Computed values

According to DFT (PBE), rock-salt CsF (#225) has a volume per atom of 28 Å3/atom. In experiments on it, the volume is 27.11 Å³/atom (diffraction). According to optB86b-vdW, SbSeBr (#62) has a ρ of 5.40 g cm⁻³ and a formation energy ΔEcp relative to the most competing phases of -40 meV atom⁻¹. When it is measured, the density is 5.57 g/cm³ (298 K, X-ray). According to linear response in PBEsol, D019 Mg0.25Cd0.75 has an EPC constant λ of 0.36. When it is measured, the electron–phonon coupling constant is 0.33 (ordered hcp, approximate, from point-contact EPI function, point-contact spectroscopy). According to PBEsol+DMFT at 600 K, Cs2MnCl5 (#123) (double counting: following, kelvin: 600) has a magnetic-ion share of the DOS at whichever edge of that gap has the smaller share of 42 %. According to r²SCAN+rVV10, K2TlBiCl6 (#4) has a net magnetization of 0.0 μB/atom. According to DFT (PBEsol), rock-salt BaSe (#225) (-1.5% uniaxial strain along [110]) has a lowest Γ-point phonon frequency excluding acoustic modes (imaginary reported as negative) of 106.0 1/cm, a κl,avg (300 K) of 8.461 W/(m K) and a mean κ_lat of the monoisotopic crystal at T = 300 K of 8.686 W/(m K). At the DFT (r2SCAN) level, Zr3Ti3B2S4 (P3m1) shows a ρ of 5.10 g cm⁻³, a formation energy ΔEcp relative to the most competing phases of 62 meV atom⁻¹, an energy of cohesion of 6.06 eV/atom and a DOS at EF of 0.36 per eV per atom. According to DFT (PBEsol), NiRu2Al3 (#164) has a bulk elastic modulus of 205 GPa. According to r²SCAN+rVV10, Sb(SO4)Cl (P-1) has a ρ of 3.77 g cm⁻³ and an energy of cohesion of 4.03 eV/atom. At the DFT (PBE) level, K2SeBr3Cl3 (#160) (1 + 1 superlattice) shows a ΔEf of -1.1 eV/atom. At the PBE+U level, ordered Hf0.5Zr0.5O2 (#51) shows an electron effective mass of 0.87 m₀. At the DFT (r2SCAN) level, Ta (Im-3m) (+1.5% biaxial strain in the (001) plane, other dimensions held) shows an electronic density of states near the Fermi level (within about 0.2 eV) of 1.294 states/eV per atom, a ⟨vF⟩ of 5.963 10⁵ m/s, a Drude plasma energy ħω_p averaged over directions of 8.555 eV, an intraband plasma frequency ωp (E ∥ ab) of 8.486 eV, a ħω_p,c of 8.690 eV and a ⟨ρλ⟩ (orientational average) of 4.476 10⁻¹⁶ Ω m². As measured, unstrained Ta (Im-3m) has a plasma energy of 6.2 eV and a plasma energy of 7.2 eV (295 K, Drude fit).